With r2SCAN+U, we obtain for MgMn4O8 in P-1 an energy above hull of 53 meV/atom and a density of 4.28 g/cm³.

With r2SCAN meta-GGA, we obtain for SrPt4Ge2 in P42/mnm a unscreened plasma energy of free electrons of 3.82 eV, a least unscreened plasma energy over polarisations of 2.85 eV, a lowest plasmon of 14.37 eV, a plasmonic quality −ε1/ε2 at 633 nm of 0.07, a sunlight absorbed by an opaque piece of 42 % and a daylight through a 10 nm film of 22 %.

With HSE06 hybrid DFT, we obtain for NiVO4 in C2/m a sizes of the largest moments within atomic spheres (Ni) of 0.92 μB.

Calculations on La2Pd4AgAs3 in P-4m2 with r2SCAN meta-GGA yield a mean Bader basin volume (La) of 21.9 Å³, a mean Bader basin volume (Pd) of 19.1 Å³, a mean Bader basin volume (Ag) of 18.4 Å³ and a mean Bader basin volume (As) of 20.0 Å³.

Calculations on a NiAl(110)/Hf-ended HfB2(0001) stack with r2SCAN+rVV10 yield a work of separation of 4.21 J/m², a work of adhesion (at most twice the metal's surface energy) of 4.00 J/m², a contact angle of 0 degrees and a spacing of 2.36 Å.

Calculations on KNa2As in Fm-3m with DFT-LDA yield a mean electron effective mass of 0.08 electron masses.

Calculations on Na5AlO4 (pentasodium aluminate) in Pmmn with r2SCAN meta-GGA yield an electron mass (along b) of 0.41 m_e, an electron mass (along a) of 0.44 m_e and an electron mass (along c) of 0.44 m_e.

Calculations on a-SiOxNy (O:N = 75:25) with r2SCAN+rVV10 (remark: a learned potential made the glass; the cells have voids) yield a Cahill-Pohl minimum thermal conductivity at 300 K of 1.2 W/(m K), a Cahill-Pohl minimum thermal conductivity at high temperature of 1.4 W/(m K), a longitudinal speed of sound of 6.77 km/s and a transverse speed of sound of 3.99 km/s.

With r2SCAN meta-GGA, we obtain for Pd5Pt3 in R-3m a volume of 15.1 Å³ per atom.

With r2SCAN+rVV10, we obtain for Rb2U2HfTe6 in C2/m a volume of 39.1 Å³ per atom.

With r2SCAN+rVV10, we obtain for RuIr2O7 in P21/c a largest atomic moment of 0.68 μB, a magnetisation of 0.00 T, a size of the spin polarisation at Fermi level of 0.00 % and a lead of parallel spins over the best other order of -22 meV per magnetic atom.

Calculations on Hf2VPd9 in P4/mmm with DFT (PBEsol) yield a density of states within about 0.4 eV of the Fermi level of 0.448 states/eV per atom, a spin polarisation near the Fermi level of 80.84 % and a largest spin moment on one atom of 1.559 μB.

With HSE06 hybrid DFT, we obtain for the (010) face of Se (elemental selenium) in Cmcm (7.8 Å thick film) (remark: doubtful) a density of states within about 0.2 eV of the Fermi level of 0.374 states/eV per atom.

In experiments on Sr2CdTeO6 (P21/c), the band gap is 3.8 eV (powder, diffuse reflectance). Calculations on double perovskite Sr2CdTeO6 with HSE06 hybrid DFT yield a calculated band gap of 3.57 eV.

With r2SCAN+rVV10, we obtain for Rb2Sn3O7 in Pnma a density of 6.06 g/cm³, an energy above competing phases of -44 meV/atom and a cohesive energy of 4.60 eV/atom.

With r2SCAN meta-GGA, we obtain for Rb2PuSi3O9 in P63/m a formation energy of -2.99 eV per atom.